First-principles data

Q: What does r²SCAN give for doubly substituted Ag₃Sn (Ag → Zn at 7 of 18 Ag sites, Sn → Al at 3 of 6 Sn sites)?
A: The volume change on forming from the elements is -2.41 %, the heat of formation is 0.0207 eV/atom and the energy above competing phases is 0.047 eV/atom.

Q: What does r²SCAN give for rhombohedral IrK₂O₇Sm₂ in R-3c?
A: The isochoric heat capacity (50 K) is 55 J/(mol K), the isochoric heat capacity (100 K) is 125 J/(mol K), the isochoric heat capacity (200 K) is 205 J/(mol K), the isochoric heat capacity (298 K) is 245 J/(mol K), the isochoric heat capacity (600 K) is 283 J/(mol K) and the isochoric heat capacity (1000 K) is 293 J/(mol K).

Task: estimate the r²SCAN result for trigonal AlGe₂MgY in P3m1.
Answer: energy above hull 0.0 meV/atom, cohesive energy 4.02 eV/atom, states at Fermi level 0.13 per eV per atom, unenhanced Sommerfeld coefficient 1.50 mJ/(mol K²) and density 4.36 g/cm³

Task: estimate the r²SCAN result for monoclinic Au₂Ca₈Mg in C2/m.
Answer: energy above hull 42 meV/atom, cohesive energy 2.63 eV/atom, states at Fermi level 0.70 per eV per atom, unenhanced Sommerfeld coefficient 18.0 mJ/(mol K²), density 3.31 g/cm³ and formation energy with spin-orbit coupling -0.351 eV/atom

Q: What does r²SCAN give for monoclinic Ag₃BiSe₄ in C2/m?
A: The energy above hull is 28 meV/atom, the cohesive energy is 2.81 eV/atom, the states at Fermi level is 0.36 per eV per atom, the unenhanced Sommerfeld coefficient is 6.72 mJ/(mol K²), the density is 7.57 g/cm³ and the formation energy with spin-orbit coupling is -0.157 eV/atom.

Task: estimate the r2SCAN+rVV10 result for orthorhombic CoCs₂S₂ in Ibam.
Answer: vibrational entropy (50 K) 41.5 J/(mol K), vibrational entropy (100 K) 92.0 J/(mol K), vibrational entropy (200 K) 163.0 J/(mol K), vibrational entropy (298 K) 209.0 J/(mol K), vibrational entropy (600 K) 294.0 J/(mol K) and vibrational entropy (1000 K) 357.0 J/(mol K)

Q: What does r²SCAN give for orthorhombic In₂RhZr in Cmcm?
A: The energy above hull is 76 meV/atom, the cohesive energy is 4.50 eV/atom, the states at Fermi level is 0.26 per eV per atom, the unenhanced Sommerfeld coefficient is 2.48 mJ/(mol K²) and the density is 8.76 g/cm³.

Task: estimate the r²SCAN result for orthorhombic CFe₂Mn₃Si in Cmcm.
Answer: energy above hull 38 meV/atom, cohesive energy 4.62 eV/atom, states at Fermi level 0.37 per eV per atom, unenhanced Sommerfeld coefficient 6.02 mJ/(mol K²) and density 6.76 g/cm³

Task: estimate the a learned potential, harmonic, on a structure that the potential relaxed and DFT didn't result for hexagonal GaS₃Sc₄ in P6₃/mmc (element: Ga, at: M).
Answer: ratio of the lowest phonon gap's upper edge to its lower (1 if there is no gap) by a learned potential 1.19, zero-point energy by a learned potential 41.8 meV per atom, vibrational entropy at 298 K by a learned potential 216.0 J/(mol K), lowest phonon at M (negative if imaginary) by a learned potential 72 cm⁻¹, mean frequency of Ga's vibrations by a learned potential 124 cm⁻¹ and root-mean-square displacement of Ga along one axis at 298 K by a learned potential 0.111 Å

Task: estimate the PBEsol+DMFT result for Cr2MoRu in R-3m.
Answer: electronic heat capacity coefficient γ 20.476 mJ/(mol K²)

Q: What does r²SCAN give for tetragonal CuNPdSr₂ in P4/mmm?
A: The energy above hull is 73 meV/atom, the cohesive energy is 3.77 eV/atom, the states at Fermi level is 0.18 per eV per atom, the unenhanced Sommerfeld coefficient is 2.15 mJ/(mol K²) and the density is 5.75 g/cm³.

Task: estimate the r²SCAN result for Ag₃Sn with 3 of 6 Sn atoms replaced by In.
Answer: volume change on forming from the elements -5.69 %, heat of formation -0.0346 eV/atom and energy above competing phases -0.0052 eV/atom

Experimentally, Sc2O3 (Ia-3) has a standard entropy of 77 J/(mol K) (298.15 K, evaluated compilation).
Task: estimate the r2SCAN, harmonic result for trigonal scandium(III) oxide (Sc2O3) in P-3m1.
Answer: ratio of the lowest phonon gap's upper edge to its lower (1 if there is no gap) by r2SCAN 1, zero-point energy by r2SCAN 67.5 meV per atom and vibrational entropy at 298 K by r2SCAN 90.5 J/(mol K)

Task: estimate the r²SCAN result for monoclinic F₅Mg₄N in C2/m.
Answer: vibrational entropy (50 K) 7 J/(mol K), vibrational entropy (100 K) 37 J/(mol K), vibrational entropy (200 K) 118 J/(mol K), vibrational entropy (298 K) 190 J/(mol K), vibrational entropy (600 K) 344 J/(mol K) and vibrational entropy (1000 K) 467 J/(mol K)

Q: What does r²SCAN give for trigonal Ga₂La₂Pd₃Pt in P3m1?
A: The energy above hull is 36 meV/atom, the cohesive energy is 4.87 eV/atom, the states at Fermi level is 0.48 per eV per atom, the unenhanced Sommerfeld coefficient is 9.04 mJ/(mol K²), the density is 9.38 g/cm³ and the formation energy with spin-orbit coupling is -0.922 eV/atom.

Task: estimate the r2SCAN+rVV10 result for triclinic AlCCl₄CuO in P-1.
Answer: isochoric heat capacity (50 K) 65.6 J/(mol K), isochoric heat capacity (100 K) 110.4 J/(mol K), isochoric heat capacity (200 K) 153.6 J/(mol K), isochoric heat capacity (298 K) 170.4 J/(mol K), isochoric heat capacity (600 K) 186.4 J/(mol K) and isochoric heat capacity (1000 K) 192.8 J/(mol K)

Task: estimate the PBEsol+DMFT result for HfNbAl4 in F-43m.
Answer: electronic heat capacity coefficient γ 4.974 mJ/(mol K²)

Q: What does harmonic phonons (r2SCAN+U, with PBEsol+U's Born charges) give for Cu5O2(AsO4)2 in P-1 (element: Cu)?
A: The ratio of the lowest phonon gap's upper edge to its lower (1 if there is no gap) by r2SCAN+U is 1.03, the zero-point energy by r2SCAN+U is 68.6 meV per atom, the vibrational entropy at 298 K by r2SCAN+U is 350 J/(mol K), the harmonic heat capacity at 298 K by r2SCAN+U is 318 J/(mol K), the mean frequency of Cu's vibrations by r2SCAN+U is 195 cm⁻¹ and the mean force constant of Cu by r2SCAN+U is 202 N/m.

Experiment gives Y(OH)3 (P63/m) a standard entropy of 99.19 J/(mol K) (298.15 K, low-temperature calorimetry).
Task: estimate the r²SCAN result for hexagonal yttrium(III) hydroxide (Y(OH)3) in P6₃/m.
Answer: vibrational entropy (50 K) 4.9 J/(mol K), vibrational entropy (100 K) 20.3 J/(mol K), vibrational entropy (200 K) 61.6 J/(mol K), vibrational entropy (298 K) 100.1 J/(mol K), vibrational entropy (600 K) 186.9 J/(mol K) and vibrational entropy (1000 K) 259.7 J/(mol K)

Q: What does r²SCAN give for TiVP in Pnma?
A: The energy above hull is 0.0 meV/atom, the cohesive energy is 5.43 eV/atom, the states at Fermi level is 0.43 per eV per atom, the unenhanced Sommerfeld coefficient is 3.03 mJ/(mol K²) and the density is 5.34 g/cm³.

Q: What does r²SCAN give for 2H delafossite copper(I) gallium oxide (CuGaO2)?
A: The isochoric heat capacity (50 K) is 14.0 J/(mol K), the isochoric heat capacity (100 K) is 32.8 J/(mol K), the isochoric heat capacity (200 K) is 60.8 J/(mol K), the isochoric heat capacity (298 K) is 76.8 J/(mol K), the isochoric heat capacity (600 K) is 92.8 J/(mol K) and the isochoric heat capacity (1000 K) is 97.2 J/(mol K).

Task: estimate the r²SCAN result for tetragonal Cu₃Ni₄Si in I4/mmm.
Answer: energy above hull 53 meV/atom, cohesive energy 4.54 eV/atom, states at Fermi level 0.39 per eV per atom, unenhanced Sommerfeld coefficient 7.36 mJ/(mol K²) and density 8.72 g/cm³

Q: What does r2SCAN, quasi-harmonic to first order, at constant pressure, with the electrons' part, if any give for tetragonal MgN₂Ta in I4₁/amd?
A: The heat capacity at constant pressure at 300 K by r2SCAN is 75.6 J/(mol K).

Q: What does r²SCAN give for orthorhombic CaInMgPt in Amm2?
A: The energy above hull is 13 meV/atom, the cohesive energy is 3.75 eV/atom, the states at Fermi level is 0.36 per eV per atom, the unenhanced Sommerfeld coefficient is 3.40 mJ/(mol K²), the density is 6.92 g/cm³ and the formation energy with spin-orbit coupling is -0.766 eV/atom.

Task: estimate the r²SCAN result for Sc2ZnGa3 in Fmmm.
Answer: energy above hull 10 meV/atom, cohesive energy 3.62 eV/atom, states at Fermi level 0.44 per eV per atom, unenhanced Sommerfeld coefficient 6.30 mJ/(mol K²) and density 5.81 g/cm³

Task: estimate the r2SCAN+U result for Y3FeO6 in Cmc21.
Answer: vibrational entropy (50 K) 9 J/(mol K), vibrational entropy (100 K) 43 J/(mol K), vibrational entropy (200 K) 125 J/(mol K), vibrational entropy (298 K) 196 J/(mol K), vibrational entropy (600 K) 349 J/(mol K) and vibrational entropy (1000 K) 471 J/(mol K)

Task: estimate the r2SCAN+rVV10 result for W3MoTe6Se2 in P-6m2.
Answer: isochoric heat capacity (50 K) 92 J/(mol K), isochoric heat capacity (100 K) 197 J/(mol K), isochoric heat capacity (200 K) 266 J/(mol K), isochoric heat capacity (298 K) 283 J/(mol K), isochoric heat capacity (600 K) 295 J/(mol K) and isochoric heat capacity (1000 K) 298 J/(mol K)

Task: estimate the r²SCAN result for orthorhombic Ca₂NiZn in Amm2.
Answer: energy above hull 23 meV/atom, cohesive energy 2.74 eV/atom, states at Fermi level 0.56 per eV per atom, unenhanced Sommerfeld coefficient 5.32 mJ/(mol K²) and density 3.55 g/cm³

Task: estimate the r²SCAN result for orthorhombic Ag₂BaPd in Cmcm.
Answer: energy above hull 57 meV/atom, cohesive energy 3.28 eV/atom, states at Fermi level 0.33 per eV per atom, unenhanced Sommerfeld coefficient 3.12 mJ/(mol K²) and density 7.67 g/cm³

Q: What does r²SCAN give for double perovskite ErO₆RuSr₂?
A: The isochoric heat capacity (50 K) is 41 J/(mol K), the isochoric heat capacity (100 K) is 99 J/(mol K), the isochoric heat capacity (200 K) is 169 J/(mol K), the isochoric heat capacity (298 K) is 203 J/(mol K), the isochoric heat capacity (600 K) is 235 J/(mol K) and the isochoric heat capacity (1000 K) is 244 J/(mol K).

Q: What does r2SCAN+rVV10 give for HfO₂–SrO glass (64 mol% HfO₂, 36 mol% SrO) (remark: a learned potential made the glass)?
A: The vibrational entropy at 300 K is 2.74 k_B per atom and the zero-point energy is 61.0 meV/atom.

Task: estimate the PBEsol+DMFT result for orthorhombic AlCuNi in Imm2.
Answer: electronic heat capacity coefficient γ 4.260 mJ/(mol K²)